| Crystal | Symmetry | Case | Method | Remark | Result | experimental value |
|---|---|---|---|---|---|---|
| BiTeS4 | P2/m | - | rev-vdW-DF2 | - | computed band gap 0.0 eV | - |
| BaSrGdBiO6 | P21 | - | HSE06 | - | computed least direct gap 3.86 eV | - |
| β-AuSe | - | +1% uniaxial strain along [001] | HSE06+D3(BJ) | - | lowest optical phonon at the zone centre (negative if imaginary) 55.95 cm⁻¹ | - |
| tetragonal Ge1 Sn3 | P-4m2 | - | PBEsol with spin–orbit coupling | - | phonon energy below which half of the resistivity at 77 K lies 5.6 meV | - |
| cubic H1 Po1 Rb3 | Pm-3m | - | HSE06 | - | computed band gap 2.9 eV | - |
| L10 NiFe | P4/mmm | +3.38% shear strain between [100] and [001] | OFR2 | - | net moment 1.6 μB/atom | unstrained Fe0.5Ni0.5 (alloy, Fm-3m): saturation moment per atom 1.69 μB (experimental value quoted from Swartzendruber et al.) |
| β-Ga2O3(001) with a chromium diphosphide overlayer | - | - | r²SCAN with HSE06 band edges | this method failed its lab check | electron barrier 0.05 eV; hole barrier 4.14 eV | - |
| cubic Ca1 Cu3 Ni4 O12 | Im-3 | - | r²SCAN+U | - | field gradient's asymmetry (Ni) 0.00; quadrupole coupling size (Ni) 6.60 MHz; highest NQR line (Ni) 3.30 MHz; field gradient Vzz (O) -15.5 ×10²¹ V/m²; field gradient's asymmetry (O) 0.19; quadrupole coupling size (O) 9.60 MHz | - |
| lutetium(10-11) on YAG(110) | - | - | r²SCAN+rVV10 with HSE06 band edges | this method failed a lab check: a barrier's change between two metals on one substrate | electron barrier 0.80 eV; hole barrier 5.45 eV | - |
| C7H12Ag3N3O6S | P-1 | - | r²SCAN+rVV10 | - | energy above hull 186 meV/atom; cohesive energy 4.40 eV/atom; density 3.13 g/cm³ | - |
| tetragonal Ba3 O7 V2 | I4/mmm | - | r2SCAN | with most of the surface rearranged | elongation of the equilibrium shape 1; flatness of the equilibrium shape 1.655; share of the equilibrium shape on its main form of face 46 %; mean surface energy of the equilibrium shape 0.55 J/m²; formation energy of a 5 nm particle -2.892 eV per atom; sphericity of the equilibrium shape 0.85 | - |
| tetragonal Au4 Pt1 Y5 | P4/mmm | - | r2SCAN | - | plasma frequency 5.07 eV; rms Fermi velocity 6.32 ×10⁵ m/s; resistivity times mean free path 12.8 ×10⁻¹⁶ Ω m²; lowest plasma frequency 4.45 eV; highest plasma frequency 5.35 eV; resistivity times mean free path along best axis 11.4 ×10⁻¹⁶ Ω m² | - |
| tetragonal In1 Pt2 Pu2 | P4/mbm | - | r2SCAN | - | elastic constant (C11) 137 GPa; elastic constant (C12) 81.9 GPa; elastic constant (C13) 83.7 GPa; elastic constant (C33) 132 GPa; elastic constant (C44) 45.4 GPa; elastic constant (C66) 42.6 GPa | - |
| NaCl-type SrO | - | - | r2SCAN | - | band gap at 300 K in r2SCAN 3.40 eV | band gap 5.9 eV (rock-salt) |
| La2Pd2SbAs | P-6m2 | - | r2SCAN | - | resistivity times mean free path along worst axis 411 ×10⁻¹⁶ Ω m² | - |
| triclinic Ba1 Cu3 P1 Se5 | P1 | - | r2SCAN | - | density 5.22 g/cm³; energy above competing phases 60 meV/atom; cohesive energy 3.62 eV/atom; states at Fermi level 0.25 per eV per atom | - |
| amorphous Si66Ca21Y13 oxynitride with 29% N | - | - | r²SCAN+rVV10 | a learned potential made the glass | density 3.13 g/cm³ | - |
| Pd2CuAl3 | P-3m1 | - | EAM (force field) | - | volume 15 Å³/atom | - |
| anatase-structured titanium dioxide (001) covered by tin(100) | - | - | r²SCAN+rVV10 | this method failed a lab check: a work of adhesion's change between two substrates | work of separation 0.670 J/m²; work of adhesion (at most twice the metal's surface energy) 0.671 J/m²; contact angle 82.5 degrees | - |
| Mg2Co12As7 | P-6 | - | r2SCAN | - | energy of formation -0.2 eV/atom | - |
| trigonal Cs2 F6 Sn1 | P-3m1 | - | r2SCAN | - | distance to the next valence band 0.00 eV | - |
| SrGaTaO5 | C2/c | - | r2SCAN | - | shear modulus 51 GPa; Young's modulus 134 GPa | - |
| rhombohedral Li1 Na3 Se8 Zr3 | R-3m | - | r2SCAN | - | distance to the next valence band 0.34 eV | - |
| Ta4WMo5 | P4/mmm | (110) surface, 9.0 Å film | r²SCAN+SOC | - | work function 4.6 eV | - |